DFT results

monoclinic Tm$_{4}$Ni$_{2}$InGe$_{4}$ (thulium nickel indium germanide) (space group No. 12); the Hubbard-I limit (on PBEsol, with multiplets scaled to measurement); valency of the f-element ion within the Hubbard-I approximation: 3; Hubbard-I charge-transfer energy Δ$_{CT}$ (filled bands → f shell): 1.9 eV